{"compound": "CaAl2O4", "space_group": "P21/m", "method": "r2SCAN", "thermal expansion coefficient along the a axis at 300 K [ppm/°C]": 7.0, "α_b (300 K) [ppm/°C]": 8.1, "α_c(300 K) [ppm/°C]": 8.6, "measured": "CaAl2O4 (P21/c): linear thermal expansion coefficient = 6.5 10⁻⁶/K (273 to 1073 K)"}
{"compound": "rhombohedral Sb₂Te₃", "space_group": "R-3m", "system": "+3.6% [1-100]/[11-20] shear strain", "method": "HSE06+D3(BJ)", "remark": "doubtful: the gap is so narrow that the bands may be crossed or inverted", "calculated band gap [eV]": 0.06, "measured": "unstrained Sb2Te3 (R-3m): band gap = 0.3 eV (300 K)"}
{"compound": "In₂NiEu", "space_group": "Cmcm", "method": "r2SCAN", "ρλ figure of merit along the worst transport axis [×10⁻¹⁶ Ω m²]": 18.7, "spin polarization of the current [%]": -19}
{"compound": "Tm₃LaS₆", "space_group": "P2₁/m", "method": "r2SCAN", "effective mass of electrons [m₀]": 0.70}
{"compound": "NH₄NiMoSe₄", "space_group": "P1", "method": "r²SCAN+rVV10", "electron effective mass at 14° from the a axis [m₀]": 1.0, "effective electron mass at 14° to the b* axis [m₀]": 3.6, "electron effective mass at 4° from c* [m₀]": 17}
{"compound": "PtSrSb", "space_group": "P-6m2", "method": "r2SCAN", "TCR at 300 K [% per K]": 0.34, "resistivity ρ at T = 77 K [micro-ohm cm]": 5.6, "8 nm wire resistivity at 300 K along the best of three axes [micro-ohm cm]": 28, "current-weighted carrier mean free path ℓ (300 K) [nm]": 6.4, "Drude relaxation time at 300 K [fs]": 8.4, "electronic heat conductivity λ_e at 300 K by the Wiedemann–Franz–Lorenz law [W/m·K]": 29}
{"compound": "Ba0.5Pb0.5ZrO3/Ba0.5Sr0.5Hf0.75Sn0.25O3 on Ba0.5Sr0.5Hf0.75Sn0.25O3(001)", "method": "a dielectric-dependent hybrid+SOC", "remark": "this method failed a lab check: barrier for electrons", "CBO (Ba₀.₅Sr₀.₅Hf₀.₇₅Sn₀.₂₅O₃ relative to Ba₀.₅Pb₀.₅ZrO₃) [eV]": 1.179}
{"compound": "WB₂", "space_group": "R-3m", "method": "r2SCAN", "density of states at the Fermi level with spin-orbit coupling [per eV per atom]": 0.31, "E_coh with spin-orbit coupling [eV/atom]": 6.98}
{"compound": "MgPbSeTe", "space_group": "Pmm2", "system": "on the lattice of MgHgSeTe", "method": "PBEsol", "mean NN distance [Å]": 2.601, "average distance from the Pb site to its 4 nearest neighbors [Å]": 2.884}
{"compound": "Sc₃Y", "space_group": "Pmm2", "method": "r2SCAN", "saturation magnetisation μ_0M_s [T]": 0.30, "spin polarisation P(E_F) [%]": -13}
{"compound": "MgBe2Te3", "space_group": "Cc", "system": "at 600 K", "method": "r²SCAN+rVV10", "size of cubic forces relative to harmonic forces in per cent for classical thermal motion": 26, "percent of heat-carrying phonon scattering due to four-phonon processes": 20, "percentage contribution of tunneling to thermal conductivity": 2}
{"compound": "V₂NpRbO₈", "space_group": "C2/m", "method": "r2SCAN", "volume [Å³/atom]": 18.6}
{"compound": "Ba6NiAg", "space_group": "P-31c", "method": "r2SCAN", "bulk modulus [GPa]": 12}
{"compound": "delafossite AlAuO₂", "space_group": "R-3m", "method": "r²SCAN, at 300 K with vibrations", "phonon-corrected volume V at 300 K from the r2SCAN meta-GGA [Å³/atom]": 11.26}
{"compound": "RuNaO₃", "space_group": "C2/m", "method": "MACE-MPA-0 (machine-learned potential)", "remark": "doubtful: it relaxed to a cell whose proportions differ from the given one's by over 8%", "bulk modulus [GPa]": 65}
{"compound": "SiAs₄Se₈", "space_group": "F-43m", "method": "HSE06", "calculated band gap [eV]": 1.03}
{"compound": "NiAs-type NbS", "space_group": "P6₃/mmc", "system": "-2% uniaxial strain parallel to [1-100]", "method": "MACE-MPA-0 (machine-learned potential)", "volume [Å³/atom]": 15.6, "measured": "unstrained NbS (P63/mmc): volume = 15.42 Å³/atom (diffraction)"}
{"compound": "NiPtSi", "space_group": "P4₂/mmc", "method": "PBEsol", "ρ × λ parallel to the c axis [10⁻¹⁶ Ω m²]": 6.595}
{"compound": "AlCuBa", "space_group": "Pnma", "method": "r2SCAN", "average Bader charge of Ba [e]": 1.17, "average Bader charge of Cu [e]": -1.74, "average Bader charge of Al [e]": 0.57}
{"compound": "Sn₃PdIr₂Y₃", "space_group": "P-62m", "method": "r2SCAN", "interband contribution to ε_2 at 3 eV": 17, "interband contribution to ε_2 at 5 eV": 8.9}
{"compound": "Na₂TiB₂O₆", "space_group": "C2/m", "method": "r2SCAN", "average Bader charge of Na [e]": 0.90, "average Bader charge of Ti [e]": 2.42, "average Bader charge of B [e]": 2.41, "average Bader charge of O [e]": -1.51}
{"compound": "Be₁₇Ca₁₂O₂₉", "space_group": "F-43m", "method": "r2SCAN", "high-frequency edge of the phonon DOS [1/cm]": 1102, "highest Γ-point LO phonon wavenumber [1/cm]": 1099, "average phonon frequency [1/cm]": 481, "Debye temperature Θ_D based on the mean phonon frequency ⟨ω⟩ [K]": 923, "widest phononic band gap [1/cm]": 49, "energy of zero-point lattice vibrations [meV atom⁻¹]": 89.5}
{"compound": "GaO", "space_group": "Immm", "system": "at p = 4 GPa", "method": "GFN1-xTB (tight binding)", "remark": "doubtful: it relaxed to a cell whose proportions differ from the given one's by over 8%", "volume [Å³/atom]": 13.9}
{"compound": "C16H14F2N2O2", "space_group": "P-1", "method": "r²SCAN+rVV10", "ΔH_f [eV/atom]": -0.28}